1. PdPtFeNb (I-4m2): DFT-PBEsol bulk modulus 230 GPa
2. FeUS₃ (Cmcm), under uniaxial strain of +0.8% in the [001] direction: DFT-r2SCAN (remark: doubtful: the cell isn't fully relaxed) net moment 1.20 μB per atom
3. Ir₃TbB₂ (P6/mmm): DFT-r2SCAN plasma frequency 4.27 eV, rms Fermi velocity 5.81 ×10⁵ m/s, resistivity times mean free path 16.8 ×10⁻¹⁶ Ω m², lowest plasma frequency 3.34 eV, highest plasma frequency 5.70 eV, resistivity times mean free path along best axis 9.96 ×10⁻¹⁶ Ω m²
4. Sr₂BaO₃ (Immm), Li_Sr center, growth conditions giving the lowest defect formation energy: r2SCAN with HSE06 band edges (remark: further charges may be stable) formation energy with Fermi level in mid gap 0.28 eV
5. OsY₄Br₄ (C2/c), 300 K: r2SCAN+rVV10 median free path (heat carriers) 25 nm, median speed (heat carriers) 1.9 km/s, median lifetime (heat carriers) 12 ps
6. SbBO₃ (C2/c): r2SCAN+rVV10 shifted to the HSE06 gap onset of direct absorption at 1 per μm 4.78 eV, calculated onset above band gap 0.02 eV, onset of direct absorption at 10 per μm 4.89 eV, direct absorption at 589 nm 0.00 per μm, efficiency of an ideal solar cell 0.5 μm thick by direct absorption 0.0 %
7. MgPd8In2 (C2/m): DFT-r2SCAN interband ε2 (3 eV) 10, interband ε2 (5 eV) 5.7
8. VTiSnN₄ (Cmc2₁): r2SCAN+SOC energy of formation -0.66 eV per atom
9. Sn₃Ca₂Sr₅N₂ (Cmmm): DFT-r2SCAN energy of formation -0.85 eV per atom
10. ZrSi (Fm-3m): DFT (LDA) density of states within about 0.2 eV of the Fermi level 0.244 states/eV per atom, mean Fermi velocity 4.599 10⁵ m/s, energy relative to the Cmcm structure 272.9 meV/atom
11. In₂N (P6₃mc), cell parameters taken from Sc₂N: DFT-PBEsol density of states within about 0.2 eV of the Fermi level 0.235 states/eV per atom
12. Ca4EuO(BO3)3 (Cm): r2SCAN and HSE06 (remark: signs depend on the cell's orientation) piezoelectric strain coefficient (d31) 2.9 pC/N, piezoelectric strain coefficient (d32) 3.1 pC/N, piezoelectric strain coefficient (d33) -3.0 pC/N, piezoelectric strain coefficient (d35) 2.3 pC/N
13. LaAcK₂O₄ (P2/m): DFT-PBEsol transverse speed of sound in a polycrystal 2.499 km/s, elastic Debye temperature 310.8 K
14. Pt₂Sr₃P₄ (C2/m): DFT-r2SCAN mean Bader basin volume (Sr) 18.0 Å³, mean Bader basin volume (Pt) 25.9 Å³, mean Bader basin volume (P) 22.0 Å³
15. AgSeO₃ (P2₁/m), biaxial ε∥ = +3%, (001) plane: r2SCAN+D4 calculated smallest direct gap 0.992 eV
16. MgHgSn2As4 (I-4): r2SCAN+rVV10 energy of formation -0.22 eV per atom
17. Sc2TiSnN (P4/mmm): DFT-r2SCAN nearest neighbours (Ti–N) 2.06 Å, nearest neighbours (Sc–N) 2.25 Å, nearest neighbours (Sc–Sn) 3.05 Å
18. TcRe₂O₇ (I-4m2), double counting: following, bands: r2scan, kelvin: 600: r2SCAN+DMFT at 600 K, paramagnetic paramagnet's gap by DMFT 0.0 eV, lasting local moment by DMFT 2.55 μB, instantaneous local moment by DMFT 2.8 μB
19. C₁₈H₂₈CoN₆O₁₂ (P-1): r2SCAN+rVV10 hole mass (along [1−10]) 24 m_e
20. Ba2ZrNbO6 (Fm-3m), (110) surface: DFT-r2SCAN work function 2.50 eV
21. chalcopyrite silver aluminium selenide (I-42d): DFT-HSE06 net moment 0.00 μB per atom
22. In₂Ca₂S₅ (P-3m1), mobile holes (h⁺): HSE06 + SOC highest power factor over relaxation time (300 K) 5.6 ×10¹⁰ W/(m K² s), highest power factor over relaxation time (600 K) 13 ×10¹⁰ W/(m K² s), highest power factor over relaxation time (900 K) 19 ×10¹⁰ W/(m K² s)
23. CaWB4 (Pbam): DFT-r2SCAN energy of formation -0.38 eV per atom
24. SrBa₂SeO₆ (Fm-3m), F_O center, growth conditions giving the lowest defect formation energy: r2SCAN with HSE06 band edges formation energy with Fermi level at valence band top (charge +1) -0.78 eV, formation energy with Fermi level at valence band top (charge 0) 2.20 eV, formation energy with Fermi level at valence band top (charge -1) 5.31 eV
25. CuNaSe (P4/nmm), mobile electrons: HSE06 + SOC Seebeck coefficient at 300 K (doping 1e+18 per cm³) -251 μV/K, Seebeck coefficient at 300 K (doping 1e+19 per cm³) -93 μV/K, Seebeck coefficient at 300 K (doping 1e+20 per cm³) -25 μV/K
26. LaTeBr (Pnma): r2SCAN+rVV10 energy above hull 0.0 meV/atom, cohesive energy 4.82 eV/atom, density 6.34 g/cm³, formation energy with spin-orbit coupling -2.076 eV/atom
27. Sn₄PdRhBa₂ (Amm2): SCAN (remark: doubtful: it includes the strain energy of another functional's geometry) energy of formation -0.76 eV per atom
28. Sr5Mo2N7 (P-1): DFT-r2SCAN mean Bader charge (Sr) 1.50 e, mean Bader charge (Mo) 1.92 e, mean Bader charge (N) -1.62 e
29. palladium(II) sulfide (PdS) (P6₃/mmc), biaxial ε∥ = +1%, (0001) plane: DFT-PBEsol volume 15.9 Å³ per atom [measured: unstrained PdS (P42/m): volume = 17.08 Å³/atom (diffraction)]
30. Ru₁₂Sc₂P₇ (P-6), S_P center (7-fold site), 1 in every 14 substituted: BLYP density of states within about 0.4 eV of the Fermi level 0.484 states/eV per atom
31. reidite (zirconium orthosilicate) (I4₁/a), v_O center: DFT-HSE06 transition level above valence band (+2/0) 3.82 eV, transition level below conduction band (+2/0) 2.15 eV, transition level above valence band (0/-1) 5.30 eV, transition level below conduction band (0/-1) 0.68 eV
32. barium metasilicate (BaSiO₃) (P-1): DFT-HSE06 calculated band gap 5.94 eV